Measurements on unstrained ZnO (zinc blende, F-43m) find a band gap of 3.27 eV. Calculations on ZnO (F-43m) (-3% uniaxial strain along [111]) with PBE0 yield a computed E_g (direct) of 3.063 eV.

Measurements on ZnF2 (P42/mnm) find a band gap of 7.0 eV. With GW (G₀W₀@PBE), we obtain for tetragonal ZnF2 a computed E_g (direct) of 7.120 eV.

With AM05, we obtain for antifluorite Li2S ((111)-plane biaxial strain: -1.2%) a computed E_g (direct) of 4.316 eV.

Calculations on tetragonal PbTiO3 (P4mm) (+2% biaxial strain in the (001) plane) with DFT-HSE06 yield a computed E_g (direct) of 3.180 eV.

With DFT-HSE06, we obtain for ZrPtSi (F-43m) a computed E_g (direct) of 2.544 eV.

As measured, MgO (Fm-3m) has a band gap of 7.77 eV (reflectance). With DFT-r2SCAN, we obtain for MgO (Fm-3m) a computed E_g (direct) of 5.734 eV.

Experimentally, Sn3N4 (Fd-3m) has a band gap of 1.6 eV (powder, soft X-ray absorption and emission spectroscopy). Calculations on beta-Sn3N4 with DFT-HSE06 yield a computed E_g (direct) of 1.428 eV.

When bulk CdO (Fm-3m) is measured, the smallest direct gap is 2.28 eV (100 K, thermoreflectance). Calculations on a (1 1 0) slab of CdO (F-43m) (film 10.8 angstroms in thickness) with DFT-HSE06 yield a computed E_g (direct) of 1.497 eV.

Experimentally, bulk GaAs (F-43m) has a band gap of 1.43 eV (bulk). With GLLB-SC, we obtain for a (11-20) slab of wurtzite GaAs (film 12.2 angstroms in thickness) a computed E_g (direct) of 1.719 eV.

Calculations on WMo3S8 (Pmm2) (-3% biaxial strain in the (010) plane) with GFN1-xTB (tight binding) (remark: doubtful: it relaxed to a cell whose proportions differ from the given one's by over 8%) yield a computed E_g (direct) of 1.546 eV.

With GLLB-SC, we obtain for Cs2AgYCl6 (Fm-3m) a computed E_g (direct) of 6.956 eV.

Calculations on CsO (Immm) ((001)-plane biaxial strain: +1.2%) with HSE06@PBE yield a computed E_g (direct) of 3.381 eV.

With PBE0, we obtain for a sheet of PbO (+3% biaxial strain in its plane) a computed E_g (direct) of 3.862 eV.

As measured, unstrained RuSb2 (orthorhombic marcasite-type, Pnnm) has a smallest direct gap of 0.79 eV (single crystal, along c, infrared reflectivity). Calculations on marcasite-type RuSb2 (Pnnm) (-1% biaxial strain in the (001) plane) with DFT-r2SCAN (remark: doubtful: the gap is so narrow that the bands may be crossed or inverted) yield a computed E_g (direct) of 0.566 eV.

With GW (G₀W₀@PBEsol), we obtain for Li2ZrN2 (P-3m1) ((0001)-plane biaxial strain: +0.8%) a computed E_g (direct) of 3.434 eV.

Experiment gives unstrained In0.5Ga0.5P (alloy, F-43m) a band gap of 1.9 eV (298 K, direct, random alloy (disordered Ga/In)). Calculations on ordered In0.5Ga0.5P (P3m1) (uniaxially strained by +3.6% along [0001], zero transverse strain) with HSE06@PBE yield a computed E_g (direct) of 1.151 eV.

As measured, bulk LiAsSe2 (Cc) has a band gap of 1.11 eV (powder). With HSE06+D3(BJ), we obtain for a (1 1 0) slab of LiAsSe2 (C2/m) (film 16.3 angstroms in thickness) a computed E_g (direct) of 0.472 eV.

Calculations on K2NaRhF6 (Fm-3m) with GW (G₀W₀@PBE) yield a computed E_g (direct) of 5.856 eV.

With DFT-PBEsol, we obtain for NaNCO (R3m) ((0001)-plane biaxial strain: +0.5%) a computed E_g (direct) of 4.559 eV.

Calculations on KO3Br (R3m) (+3.6% biaxial strain in the (0001) plane) with DFT-PBEsol yield a computed E_g (direct) of 3.704 eV.

Calculations on marcasite-type RuAs2 (Pnnm) (+1.5% uniaxial strain parallel to [010]) with GW (G₀W₀@PBE) yield a computed E_g (direct) of 1.090 eV.

Calculations on ordered Sn0.5Ge0.5S (Pmn2_1) with DFT (LDA) yield a computed E_g (direct) of 1.083 eV.

Calculations on Ba2PCl (R-3m) with DFT (LDA) yield a computed E_g (direct) of 0.836 eV.

With rev-vdW-DF2, we obtain for an atomically thin sheet of SnBiSbTe4 (two monolayers in the same orientation, tellurium above antimony) a computed E_g (direct) of 0.529 eV.